theta-alumina (Al2O3) was studied in DFT (r2SCAN), where its volume V at T = 300 K equals 9.46 Å3/atom, its theoretical density at a temperature of 300 K equals 3.58 g/cc, its static bulk modulus B0 equals 204 GPa, its B(0 K) equals 199 GPa, its B(300 K) equals 198 GPa and its isobaric heat capacity at 300 K equals 80.0 J/(mol K). In experiments on it, the volume is 9.37 Å³/atom (diffraction) and the density is 3600 kg/m³ (θ, approximate value). In experiments on Al2O3 (R-3c), the bulk modulus is 250 GPa (ceramic, 293 K, 99.8% Al2O3, 0.2% MgO, 96% dense). In experiments on Al2O3 (phase not stated), the heat capacity is 79 J/(mol K) (ceramic, 298 K, 99.9% pure). AuInS2 (space group R-3m) was studied in DFT (PBEsol), where its S(298.15 K) equals 147.04 J/(mol K). Within DFT (r2SCAN), RuSn4 (space group I4/mmm) is found to have a hull distance of 81 meV/atom, a cohesive energy Ec of 3.90 eV per atom, a DOS at EF of 0.44 per eV per atom, an unrenormalised electronic heat capacity coefficient of 5.20 mJ/(mol K²), a density ρ of 7.93 g/cc and a formation energy with SOC of -0.027 eV per atom. Within DFT (r2SCAN), MgNi4B4 (space group P42/n) is found to have a hull distance of 102 meV/atom, a cohesive energy Ec of 5.23 eV per atom, a DOS at EF of 0.47 per eV per atom, an unrenormalised electronic heat capacity coefficient of 10.08 mJ/(mol K²) and a density ρ of 5.66 g/cc. Within DFT (r2SCAN), Pd6Ag5As (space group Immm) is found to have a hull distance of 1 meV/atom, a cohesive energy Ec of 3.66 eV per atom, a DOS at EF of 0.27 per eV per atom, an unrenormalised electronic heat capacity coefficient of 7.6 mJ/(mol K²) and a density ρ of 10.86 g/cc. BaNi2In (space group P63/mmc) was studied in DFT (r2SCAN), where its hull distance equals 104 meV/atom, its cohesive energy Ec equals 3.62 eV per atom, its DOS at EF equals 0.69 per eV per atom, its unrenormalised electronic heat capacity coefficient equals 6.56 mJ/(mol K²) and its density ρ equals 6.57 g/cc. Within DFT (r2SCAN), Sm3NpN4 (space group P2/c) is found to have a DOS at EF of 0.28 per eV per atom, an unrenormalised electronic heat capacity coefficient of 5.28 mJ/(mol K²), a density ρ of 9.80 g/cc and a total mag. moment w/o 4f contribution of 0.00 μB per formula unit. Within DFT (r2SCAN), YTi4N6 (space group Cmcm) is found to have a hull distance of 0.0 meV/atom, a cohesive energy Ec of 6.52 eV per atom, a DOS at EF of 0.16 per eV per atom, an unrenormalised electronic heat capacity coefficient of 4.2 mJ/(mol K²) and a density ρ of 5.24 g/cc. Cu3Sn (Cu → Pt substitution at 3 of 30 Cu sites) was studied in DFT (r2SCAN), where its relative volume of formation equals -9.21 %, its formation energy (E_form) equals -0.0649 eV/atom and its energy relative to competing phases equals 0.063 eV/atom. RbLi4Ag3Cl12 (space group Im-3) was studied in DFT (r2SCAN), where its hull distance equals 24 meV/atom, its cohesive energy Ec equals 2.86 eV per atom, its DOS at EF equals 0.74 per eV per atom, its unrenormalised electronic heat capacity coefficient equals 35.0 mJ/(mol K²) and its density ρ equals 3.31 g/cc. The (110) surface of ZrTi4Co (space group P4/mmm) (8.4 Å film) was studied in PBEsol+DMFT, where its γ equals 25.044 mJ/(mol K²). Within DFT (r2SCAN), MnRu6Ga5 (space group Cmmm) is found to have a hull distance of 0.0 meV/atom, a cohesive energy Ec of 4.94 eV per atom, a DOS at EF of 0.74 per eV per atom, an unrenormalised electronic heat capacity coefficient of 20.9 mJ/(mol K²) and a density ρ of 10.42 g/cc. Within DFT (r2SCAN), ZrRhSi (space group P-62m) is found to have a hull distance of 38 meV/atom, a cohesive energy Ec of 6.39 eV per atom, a DOS at EF of 0.64 per eV per atom, an unrenormalised electronic heat capacity coefficient of 4.53 mJ/(mol K²) and a density ρ of 7.71 g/cc. Within PET-OMAD-S (machine-learned potential), Mg3NSb (space group Pm-3m) is found to have an average linear thermal expansion coefficient at 300 K of 13.62 ppm/K, a Grüneisen parameter at 300 K of 1.525, a Cp at 300 K of 110.60 J/(mol K) and a S(298.15 K) of 127.00 J/(mol K). Within PBEsol+DMFT, the ordered MgZr0.5Ti0.5(110) surface (space group P4mm) (film 4.2 angstroms in thickness) is found to have a γ of 6.004 mJ/(mol K²). Within PBEsol+DMFT, VMoP2 (space group Pmm2) (SL with (m, n) = (3, 3)) is found to have a γ of 6.492 mJ/(mol K²).